1. TaW2Ru [F-43m]: PBEsol lowest optical phonon at the zone centre (negative if imaginary) 132.5 cm⁻¹, mean linear thermal expansion coefficient at 300 K 5.890 10⁻⁶/K, mean Grüneisen parameter at 300 K 2.014, heat capacity at constant pressure at 300 K 98.64 J/(mol K), entropy at 298.15 K 143.00 J/(mol K)
2. sodium indium silicide NaInSi [P4/nmm, tetragonal]: PET-OMAD-S (machine-learned potential) lowest optical phonon at the zone centre (negative if imaginary) 84.77 cm⁻¹, mean linear thermal expansion coefficient at 300 K 24.45 10⁻⁶/K, thermal expansion coefficient across the c axis at 300 K 25.07 10⁻⁶/K, thermal expansion coefficient along the c axis at 300 K 23.19 10⁻⁶/K, mean Grüneisen parameter at 300 K 1.446, heat capacity at constant pressure at 300 K 73.83 J/(mol K)
3. LiAlGe [F-43m]: PBEsol lowest optical phonon at the zone centre (negative if imaginary) 292.5 cm⁻¹, mean linear thermal expansion coefficient at 300 K 13.73 10⁻⁶/K, mean Grüneisen parameter at 300 K 1.196, heat capacity at constant pressure at 300 K 66.72 J/(mol K), entropy at 298.15 K 73.29 J/(mol K)
4. niobium silicide NbSi [Cmcm, orthorhombic]: r2SCAN lowest optical phonon at the zone centre (negative if imaginary) 186.6 cm⁻¹, mean linear thermal expansion coefficient at 300 K 7.539 10⁻⁶/K, mean Grüneisen parameter at 300 K 1.865, heat capacity at constant pressure at 300 K 44.18 J/(mol K), entropy at 298.15 K 48.18 J/(mol K)
5. calcium copper oxide Ca2CuO3 [Immm, orthorhombic]: PET-OMAD-S (machine-learned potential) lowest optical phonon at the zone centre (negative if imaginary) 162.5 cm⁻¹, mean linear thermal expansion coefficient at 300 K 13.85 10⁻⁶/K, mean Grüneisen parameter at 300 K 1.657, heat capacity at constant pressure at 300 K 128.16 J/(mol K), entropy at 298.15 K 129.90 J/(mol K)
6. MgLu3O [Pm-3m]: r2SCAN lowest optical phonon at the zone centre (negative if imaginary) 109.1 cm⁻¹, mean linear thermal expansion coefficient at 300 K 12.60 10⁻⁶/K, mean Grüneisen parameter at 300 K 1.597, heat capacity at constant pressure at 300 K 119.95 J/(mol K), entropy at 298.15 K 178.55 J/(mol K)
7. indium phosphide InP [P42/mnm, tetragonal]: PET-OMAD-S (machine-learned potential) lowest optical phonon at the zone centre (negative if imaginary) 22.21 cm⁻¹, mean linear thermal expansion coefficient at 300 K 3.507 10⁻⁶/K, mean Grüneisen parameter at 300 K 0.441, heat capacity at constant pressure at 300 K 45.48 J/(mol K), entropy at 298.15 K 66.38 J/(mol K); vs experimental value: InP (F-43m): Grüneisen parameter = 0.6 (high-temperature value, thermal expansion), standard entropy = 59.8 J/(mol K) (298 K); InP (sphalerite, F-43m): linear thermal expansion coefficient = 4.6 10⁻⁶/K (300 K); InP (zincblende, F-43m): heat capacity = 47 J/(mol K)
8. SrB2C2 [I4/mcm, tetragonal]: PBEsol lowest optical phonon at the zone centre (negative if imaginary) 143.5 cm⁻¹, mean linear thermal expansion coefficient at 300 K 6.150 10⁻⁶/K, mean Grüneisen parameter at 300 K 1.027, heat capacity at constant pressure at 300 K 70.85 J/(mol K), entropy at 298.15 K 63.90 J/(mol K)
9. PdIn2 intermetallic [Fm-3m, cubic]: PET-OMAD-S (machine-learned potential) lowest optical phonon at the zone centre (negative if imaginary) 127.3 cm⁻¹, mean linear thermal expansion coefficient at 300 K 18.66 10⁻⁶/K, mean Grüneisen parameter at 300 K 2.432, heat capacity at constant pressure at 300 K 75.84 J/(mol K), entropy at 298.15 K 128.85 J/(mol K)
10. Al3PAsSb [Cm, monoclinic]: r2SCAN lowest optical phonon at the zone centre (negative if imaginary) 84.76 cm⁻¹, mean linear thermal expansion coefficient at 300 K 3.890 10⁻⁶/K, mean Grüneisen parameter at 300 K 0.561, heat capacity at constant pressure at 300 K 130.92 J/(mol K), entropy at 298.15 K 159.90 J/(mol K)
11. TiNi2In [Fm-3m]: PET-OMAD-S (machine-learned potential) lowest optical phonon at the zone centre (negative if imaginary) 123.7 cm⁻¹, mean linear thermal expansion coefficient at 300 K 14.58 10⁻⁶/K, mean Grüneisen parameter at 300 K 2.387, heat capacity at constant pressure at 300 K 97.52 J/(mol K), entropy at 298.15 K 141.36 J/(mol K)
12. CaHfN2 [R-3m]: PET-OMAD-S (machine-learned potential) lowest optical phonon at the zone centre (negative if imaginary) 136.7 cm⁻¹, mean linear thermal expansion coefficient at 300 K 8.835 10⁻⁶/K, thermal expansion coefficient across the c axis at 300 K 11.43 10⁻⁶/K, thermal expansion coefficient along the c axis at 300 K 3.655 10⁻⁶/K, mean Grüneisen parameter at 300 K 1.739, heat capacity at constant pressure at 300 K 80.24 J/(mol K)
13. indium aluminum nitride InAlN2 [Pmm2, orthorhombic]: r2SCAN lowest optical phonon at the zone centre (negative if imaginary) 81.87 cm⁻¹, mean linear thermal expansion coefficient at 300 K 3.026 10⁻⁶/K, mean Grüneisen parameter at 300 K 0.696, heat capacity at constant pressure at 300 K 69.68 J/(mol K), entropy at 298.15 K 67.20 J/(mol K)
14. KTe [Pbam]: PET-OMAD-S (machine-learned potential) lowest optical phonon at the zone centre (negative if imaginary) 13.88 cm⁻¹, mean linear thermal expansion coefficient at 300 K 41.53 10⁻⁶/K, mean Grüneisen parameter at 300 K 1.728, heat capacity at constant pressure at 300 K 3.139 k_B per atom, entropy at 298.15 K 5.892 k_B per atom
15. scandium telluride Sc2Te3 [C2/c, monoclinic]: PET-OMAD-S (machine-learned potential) lowest optical phonon at the zone centre (negative if imaginary) 41.34 cm⁻¹, mean linear thermal expansion coefficient at 300 K 16.34 10⁻⁶/K, mean Grüneisen parameter at 300 K 1.409, heat capacity at constant pressure at 300 K 122.50 J/(mol K), entropy at 298.15 K 203.60 J/(mol K)
16. BaGaBi intermetallic [P3m1, trigonal]: r2SCAN lowest optical phonon at the zone centre (negative if imaginary) 84.28 cm⁻¹, mean linear thermal expansion coefficient at 300 K 17.11 10⁻⁶/K, mean Grüneisen parameter at 300 K 1.492, heat capacity at constant pressure at 300 K 75.12 J/(mol K), entropy at 298.15 K 145.14 J/(mol K)
17. YCu2Pb intermetallic [Fm-3m, cubic]: PET-OMAD-S (machine-learned potential) lowest optical phonon at the zone centre (negative if imaginary) 111.2 cm⁻¹, mean linear thermal expansion coefficient at 300 K 20.52 10⁻⁶/K, mean Grüneisen parameter at 300 K 2.265, heat capacity at constant pressure at 300 K 101.36 J/(mol K), entropy at 298.15 K 176.80 J/(mol K)
18. AuAg2In intermetallic [P4/mmm, tetragonal]: PBEsol lowest optical phonon at the zone centre (negative if imaginary) 76.76 cm⁻¹, mean linear thermal expansion coefficient at 300 K 19.69 10⁻⁶/K, mean Grüneisen parameter at 300 K 2.953, heat capacity at constant pressure at 300 K 103.80 J/(mol K), entropy at 298.15 K 186.28 J/(mol K)
19. CaMg5As4 [P-3m1]: r2SCAN lowest optical phonon at the zone centre (negative if imaginary) 63.23 cm⁻¹, mean linear thermal expansion coefficient at 300 K 15.48 10⁻⁶/K, mean Grüneisen parameter at 300 K 1.532, heat capacity at constant pressure at 300 K 235.7 J/(mol K), entropy at 298.15 K 312.2 J/(mol K)
20. aluminum phosphide AlP [P42/mnm, tetragonal]: r2SCAN lowest optical phonon at the zone centre (negative if imaginary) 53.47 cm⁻¹, mean linear thermal expansion coefficient at 300 K 2.697 10⁻⁶/K, heat capacity at constant pressure at 300 K 41.18 J/(mol K), entropy at 298.15 K 41.66 J/(mol K); vs experimental value: AlP (F-43m): heat capacity = 42.04 J/(mol K) (298.15 K), standard entropy = 11.3 cal/(mol K) (298 K); AlP (zinc blende, F-43m): linear thermal expansion coefficient = 4.5 10⁻⁶/K
21. Mo2RhNi intermetallic [P4/mmm, tetragonal]: PBEsol lowest optical phonon at the zone centre (negative if imaginary) 149.9 cm⁻¹, mean linear thermal expansion coefficient at 300 K 7.511 10⁻⁶/K, mean Grüneisen parameter at 300 K 2.135, heat capacity at constant pressure at 300 K 97.24 J/(mol K), entropy at 298.15 K 122.68 J/(mol K)
22. orthorhombic PbBr2: PET-OMAD-S (machine-learned potential) lowest optical phonon at the zone centre (negative if imaginary) 14.22 cm⁻¹, mean linear thermal expansion coefficient at 300 K 31.79 10⁻⁶/K, mean Grüneisen parameter at 300 K 1.341, heat capacity at constant pressure at 300 K 76.68 J/(mol K), entropy at 298.15 K 159.78 J/(mol K); vs experimental value: heat capacity = 80.1 J/(mol K) (298.15 K, evaluated compilation), standard entropy = 161.5 J/(mol K) (298.15 K, evaluated compilation)
23. beryllium cadmium tin arsenide BeCdSn2As4 [I-4, tetragonal]: PET-OMAD-S (machine-learned potential) lowest optical phonon at the zone centre (negative if imaginary) 55.82 cm⁻¹, mean linear thermal expansion coefficient at 300 K 5.309 10⁻⁶/K, mean Grüneisen parameter at 300 K 0.600, heat capacity at constant pressure at 300 K 183.92 J/(mol K), entropy at 298.15 K 280.80 J/(mol K)
24. cadmium mercury telluride CdHgTe2 [I-42d, tetragonal]: r2SCAN lowest optical phonon at the zone centre (negative if imaginary) 21.68 cm⁻¹, mean Grüneisen parameter at 300 K 0.615, heat capacity at constant pressure at 300 K 98.12 J/(mol K), entropy at 298.15 K 204.40 J/(mol K)